r2SCAN run on ThPtGa (No. 189) (remark: metallic, and in good metals electrons carry most of the heat) finished: electronic thermal conductivity from the Wiedemann–Franz law at room temperature = 17 W/mK, B/G ratio = 2.62, longitudinal speed of sound = 3.88 km s⁻¹, shear-wave speed cs = 1.95 km s⁻¹, average elastic wave velocity vm = 2.19 km s⁻¹, Debye characteristic temperature = 235 K, amorphous limit of the lattice thermal conductivity = 0.56 W/mK
r2SCAN run on SrZn₂InGa (No. 107) (remark: metallic, and in good metals electrons carry most of the heat) finished: electronic contribution to the thermal conductivity (WF law, PBEsol, 300 K) = 42 W/mK, B/G ratio = 1.98, longitudinal speed of sound = 3.87 km s⁻¹, shear-wave speed cs = 2.13 km s⁻¹, average elastic wave velocity vm = 2.37 km s⁻¹, Debye characteristic temperature = 252 K, amorphous limit of the lattice thermal conductivity = 0.57 W/mK
r2SCAN run on BaGdO₂ (No. 166) (remark: metallic, and in good metals electrons carry most of the heat) finished: electronic contribution to the thermal conductivity (WF law, PBEsol, 300 K) = 31 W/mK, B/G ratio = 1.64, longitudinal speed of sound = 4.92 km s⁻¹, shear-wave speed cs = 2.85 km s⁻¹, average elastic wave velocity vm = 3.17 km s⁻¹, Debye characteristic temperature = 364 K, amorphous limit of the lattice thermal conductivity = 0.88 W/mK
r2SCAN run on BaRhPdSn₂ (No. 129) (remark: metallic, and in good metals electrons carry most of the heat) finished: electronic thermal conductivity from the Wiedemann–Franz law at room temperature = 29 W/mK, B/G ratio = 2.57, longitudinal speed of sound = 3.85 km s⁻¹, shear-wave speed cs = 1.95 km s⁻¹, average elastic wave velocity vm = 2.19 km s⁻¹, Debye characteristic temperature = 226 K, amorphous limit of the lattice thermal conductivity = 0.52 W/mK
r2SCAN run on LaAl₂Ge₂ (No. 164) (remark: metallic, and in good metals electrons carry most of the heat) finished: electronic thermal conductivity from the Wiedemann–Franz law at room temperature = 30 W/mK, B/G ratio = 1.89, longitudinal speed of sound = 5.00 km s⁻¹, shear-wave speed cs = 2.79 km s⁻¹, average elastic wave velocity vm = 3.11 km s⁻¹, Debye characteristic temperature = 328 K, amorphous limit of the lattice thermal conductivity = 0.74 W/mK; vs measured: Debye temperature = 306 K (calorimetric, Cp/T against T² fit below about 8 K)
r2SCAN run on V₅Al (No. 65) (remark: metallic, and in good metals electrons carry most of the heat) finished: electronic thermal conductivity from the Wiedemann–Franz law at room temperature = 13 W/mK, B/G ratio = 1.91, longitudinal speed of sound = 6.63 km s⁻¹, shear-wave speed cs = 3.68 km s⁻¹, average elastic wave velocity vm = 4.10 km s⁻¹, Debye characteristic temperature = 507 K, amorphous limit of the lattice thermal conductivity = 1.3 W/mK
r2SCAN run on Ti₅CN₄ (No. 71) (remark: metallic, and in good metals electrons carry most of the heat) finished: electronic thermal conductivity from the Wiedemann–Franz law at room temperature = 41 W/mK, B/G ratio = 1.41, longitudinal speed of sound = 10.3 km s⁻¹, shear-wave speed cs = 6.23 km s⁻¹, average elastic wave velocity vm = 6.89 km s⁻¹, Debye characteristic temperature = 965 K, amorphous limit of the lattice thermal conductivity = 2.8 W/mK
r2SCAN run on LuZnSn₂ (No. 129) (remark: metallic, and in good metals electrons carry most of the heat) finished: electronic thermal conductivity from the Wiedemann–Franz law at room temperature = 28 W/mK, B/G ratio = 2.26, longitudinal speed of sound = 3.53 km s⁻¹, shear-wave speed cs = 1.86 km s⁻¹, average elastic wave velocity vm = 2.08 km s⁻¹, Debye characteristic temperature = 220 K, amorphous limit of the lattice thermal conductivity = 0.51 W/mK
r2SCAN run on Rh₃InAl₂ (No. 123) (remark: metallic, and in good metals electrons carry most of the heat) finished: electronic thermal conductivity from the Wiedemann–Franz law at room temperature = 120 W/mK, B/G ratio = 2.06, longitudinal speed of sound = 5.90 km s⁻¹, shear-wave speed cs = 3.20 km s⁻¹, average elastic wave velocity vm = 3.57 km s⁻¹, Debye characteristic temperature = 438 K, amorphous limit of the lattice thermal conductivity = 1.2 W/mK
r2SCAN run on LaZn₂ (No. 74) (remark: metallic, and in good metals electrons carry most of the heat) finished: electronic thermal conductivity from the Wiedemann–Franz law at room temperature = 8.9 W/mK, B/G ratio = 2.68, longitudinal speed of sound = 3.36 km s⁻¹, shear-wave speed cs = 1.68 km s⁻¹, average elastic wave velocity vm = 1.88 km s⁻¹, Debye characteristic temperature = 200 K, amorphous limit of the lattice thermal conductivity = 0.47 W/mK
r2SCAN run on CaAuAl (P4/nmm) (remark: metallic, and in good metals electrons carry most of the heat) finished: electronic thermal conductivity from the Wiedemann–Franz law at room temperature = 50 W/mK, B/G ratio = 2.11, longitudinal speed of sound = 4.02 km s⁻¹, shear-wave speed cs = 2.17 km s⁻¹, average elastic wave velocity vm = 2.42 km s⁻¹, Debye characteristic temperature = 257 K, amorphous limit of the lattice thermal conductivity = 0.59 W/mK
r2SCAN run on Ti₄GaSiN₂ (No. 187) (remark: metallic, and in good metals electrons carry most of the heat) finished: electronic thermal conductivity from the Wiedemann–Franz law at room temperature = 26 W/mK, B/G ratio = 1.53, longitudinal speed of sound = 8.05 km s⁻¹, shear-wave speed cs = 4.76 km s⁻¹, average elastic wave velocity vm = 5.27 km s⁻¹, Debye characteristic temperature = 675 K, amorphous limit of the lattice thermal conductivity = 1.8 W/mK
r2SCAN run on BaIrCuAl₅ (No. 44) (remark: metallic, and in good metals electrons carry most of the heat) finished: electronic thermal conductivity from the Wiedemann–Franz law at room temperature = 39 W/mK, B/G ratio = 1.31, longitudinal speed of sound = 5.10 km s⁻¹, shear-wave speed cs = 3.13 km s⁻¹, average elastic wave velocity vm = 3.46 km s⁻¹, Debye characteristic temperature = 384 K, amorphous limit of the lattice thermal conductivity = 0.88 W/mK
r2SCAN run on Zr₂ZnN (No. 194) (remark: metallic, and in good metals electrons carry most of the heat) finished: electronic contribution to the thermal conductivity (WF law, PBEsol, 300 K) = 18 W/mK, B/G ratio = 1.69, longitudinal speed of sound = 6.06 km s⁻¹, shear-wave speed cs = 3.49 km s⁻¹, average elastic wave velocity vm = 3.87 km s⁻¹, Debye characteristic temperature = 455 K, amorphous limit of the lattice thermal conductivity = 1.1 W/mK
r2SCAN run on ScCuGa₂ (No. 63) (remark: metallic, and in good metals electrons carry most of the heat) finished: electronic thermal conductivity from the Wiedemann–Franz law at room temperature = 31 W/mK, B/G ratio = 1.67, longitudinal speed of sound = 5.39 km s⁻¹, shear-wave speed cs = 3.11 km s⁻¹, average elastic wave velocity vm = 3.46 km s⁻¹, Debye characteristic temperature = 410 K, amorphous limit of the lattice thermal conductivity = 1.0 W/mK
r2SCAN run on Co₄Pt (No. 87) (remark: metallic, and in good metals electrons carry most of the heat) finished: electronic contribution to the thermal conductivity (WF law, PBEsol, 300 K) = 160 W/mK, B/G ratio = 2.44, longitudinal speed of sound = 5.14 km s⁻¹, shear-wave speed cs = 2.65 km s⁻¹, average elastic wave velocity vm = 2.96 km s⁻¹, Debye characteristic temperature = 387 K, amorphous limit of the lattice thermal conductivity = 1.1 W/mK